{"formula": "hcp Cd", "case": "at 3 GPa", "xc": "PBE+D4", "remark": "without LO-TO splitting", "top optical phonon [cm⁻¹]": 134}
{"formula": "CuGaBr4", "sg": "P-42c", "xc": "DD-r²SCANH with spin-orbit coupling", "calculated band gap [eV]": 4.31}
{"formula": "1T-PdTe2", "case": "-4.5% uniaxial strain along [11-20], other dimensions held", "xc": "r2SCAN meta-GGA", "density of states within about 0.2 eV of the Fermi level [states/eV per atom]": 0.450, "mean Fermi velocity [10⁵ m/s]": 7.140, "Drude plasma energy (mean over directions) [eV]": 5.824, "energy relative to the unstrained cell [meV/atom]": 18.49, "uniaxial stress, positive in tension [GPa]": -5.410, "measured": "unstrained PdTe2 (P-3m1): plasma energy = 4.5 eV (in the basal plane, 10 K, infrared reflectivity)"}
{"formula": "BaHgTiSe4", "sg": "I-4", "xc": "r2SCAN meta-GGA", "energy of formation [eV per atom]": -1.26}
{"formula": "AlB2-type ZrB2", "xc": "DFT (PBE)", "lowest optical phonon at the zone centre (negative if imaginary) [cm⁻¹]": 447.8}
{"formula": "filled skutterudite EuFe4P12", "xc": "r2SCAN meta-GGA", "largest atomic moment [μB]": 6.61, "magnetisation [T]": 0.26, "size of the spin polarisation at Fermi level [%]": 84}
{"formula": "L12 YPt3", "case": "-1% biaxial strain in the (001) plane", "xc": "PET-OMAD-S (machine-learned potential)", "energy relative to the unstrained cell [meV/atom]": 2.624, "mean in-plane stress, positive in tension [GPa]": -2.611}
{"formula": "Ag2SiP2", "sg": "I-42d", "xc": "r²SCAN+rVV10", "energy of formation [eV per atom]": -0.11}
{"formula": "AuCdSb", "sg": "F-43m", "xc": "DFT (PBEsol)", "logarithmic mean energy of the phonons that couple [meV]": 6.3, "London penetration depth without defects [nm]": 46, "coherence length without defects [nm]": 5924, "product of λ and the phonons' mean square energy [meV²]": 35}
{"formula": "Cs3TlCl6", "sg": "R-3c", "xc": "r²SCAN+rVV10", "net moment [μB per atom]": 0.00}
{"formula": "Y2C", "sg": "R-3m", "xc": "DFT (PBE)", "density of states within about 0.2 eV of the Fermi level [states/eV per atom]": 0.913, "mean Fermi velocity [10⁵ m/s]": 2.185}
{"formula": "Au", "xc": "PBE+SOC", "density of states within about 0.4 eV of the Fermi level [states/eV per atom]": 0.312}
{"formula": "LiZnP", "sg": "F-43m", "xc": "DFT (PBEsol)", "hole mass (harmonic mean over directions) [m_e]": 0.220}
{"formula": "Cd3UO6", "sg": "P2_1/c", "case": "temperature: 300", "xc": "Boltzmann equation in PET-OMat, on a structure that the potential relaxed and DFT didn't", "mean lattice thermal conductivity at 300 K by the Boltzmann equation in a learned potential [W/(m K)]": 1.71, "lattice thermal conductivity in its best direction at 300 K by the Boltzmann equation in a learned potential [W/(m K)]": 2.11, "lattice thermal conductivity in its worst direction at 300 K by the Boltzmann equation in a learned potential [W/(m K)]": 1.44, "ratio of the best direction's lattice thermal conductivity to the worst's at 300 K by the Boltzmann equation in a learned potential": 1.46, "mean lattice thermal conductivity with one isotope of each element at 300 K by the Boltzmann equation in a learned potential [W/(m K)]": 1.71, "mean width of the phonons, as a share of their frequency, at 300 K by the Boltzmann equation in a learned potential [%]": 4.8}
{"formula": "YCu3S3", "sg": "R-3", "xc": "HSE06 hybrid DFT", "calculated least direct gap [eV]": 2.52, "measured": "YCu3S3 (trigonal, P-3): band gap = 1.78 eV (conductivity)"}
{"formula": "rosiaite-type PbSb2O6", "xc": "HSEsol", "calculated least direct gap [eV]": 3.79, "calculated band gap with spin-orbit coupling [eV]": 3.26, "density [g/cm³]": 7.02, "energy above competing phases [meV/atom]": -87, "measured": "band gap = 3.54 eV (powder, UV-vis diffuse reflectance)"}